{"formula": "LiC5O4NH8 (P212121, Z = 4, 299 K, diffraction)", "source": "lab-measured", "volume of the unit cell [Å³]": 671.3}
{"formula": "C12H8MnN10 (P-1, Z = 1, 293 K, diffraction)", "source": "lab-measured", "volume of the unit cell [Å³]": 389}
{"formula": "Ti3Sb (Cr3Si type (A15), Pm-3n, 8 atoms per cell)", "source": "lab-measured", "volume of the unit cell [Å³]": 142.1}
{"formula": "LaRuSn3 (Pm-3n, Z = 8)", "source": "lab-measured", "volume of the unit cell [Å³]": 933.4}
{"formula": "Li2Te (fluorite, Fm-3m, Z = 4, X-ray diffraction)", "source": "lab-measured", "volume of the unit cell [Å³]": 274.6}
{"formula": "Ba2LiOsO6 (Fm-3m, Z = 4, 10 K, time-of-flight neutron powder diffraction)", "source": "lab-measured", "volume of the unit cell [Å³]": 527.4}
{"formula": "NiZn (β1, CuAu (L1_0) type, P4/mmm, 2 atoms per cell, at 50 at.% Ni, X-ray diffraction)", "source": "lab-measured", "volume of the unit cell [Å³]": 24.07}
{"formula": "LuPdBi (half-Heusler (MgAgAs type), F-43m, 12 atoms per cell, powder, X-ray diffraction)", "source": "lab-measured", "volume of the unit cell [Å³]": 283.1}
{"formula": "H4C4SNClO (P21/c, Z = 4, 173 K, diffraction)", "source": "lab-measured", "volume of the unit cell [Å³]": 613.1}
{"formula": "SrZrSi2O7 (P21/c, 44 atoms per cell, 295 K, diffraction)", "source": "lab-measured", "volume of the unit cell [Å³]": 584.5}
{"formula": "PuSi2 (ThSi2 type, I41/amd, Z = 4)", "source": "lab-measured", "volume of the unit cell [Å³]": 215.1}
{"formula": "Al (cubic, Fm-3m, 4 atoms per cell, 300 K)", "source": "lab-measured", "volume of the unit cell [Å³]": 66.38}